First-principles data

According to SCAN, orthorhombic silver palladium oxide (AgPdO₂) (Pmmm) has a formation energy of -0.44 eV per atom.
According to r2SCAN, tetragonal titanium cobalt silicide (Ti₂CoSi₂) (P4/mbm) has a formation energy of -0.72 eV per atom.
According to optPBE-vdW, AlYZn4 (P6/mmm) has a formation energy of -0.28 eV per atom.
At the PBEsol level, tetragonal lithium barium hafnium oxide (Li₂BaHfO₄) (I-42m) shows a formation energy of -2.72 eV per atom.
According to r²SCAN+D3(BJ)-ATM, cubic CuGaC₄P₄ (P-43m) has a formation energy of 1.11 eV per atom.
According to r2SCAN, trigonal actinium oxide (Ac₂O₃) (P-3m1) (NM calculation) has a formation energy of -3.60 eV per atom.
According to r2SCAN, orthorhombic potassium tantalum oxide (K₃TaO₄) (Fmm2) has a formation energy of -2.42 eV per atom.
At the r2SCAN level, orthorhombic VIr intermetallic (Cmmm) shows a formation energy of -0.58 eV per atom.
According to PBEsol, tetragonal MgTiIrPt intermetallic (I-4m2) has a formation energy of -0.79 eV per atom.
At the r²SCAN+rVV10 level, monoclinic Sr₃S₂Cl₂ (C2/m) shows a formation energy of -2.58 eV per atom.
At the r²SCAN+U level, orthorhombic calcium vanadium oxide (Ca₂V₂O₇) (Pnma) shows a formation energy of -2.90 eV per atom. Measurements on Ca2V2O7 (P-1) find a formation enthalpy of -3083 kJ/mol (298 K, Kubaschewski's thermochemical tables).
According to r2SCAN, hexagonal Ir₂GaSn intermetallic (P-6m2) has a formation energy of -0.24 eV per atom.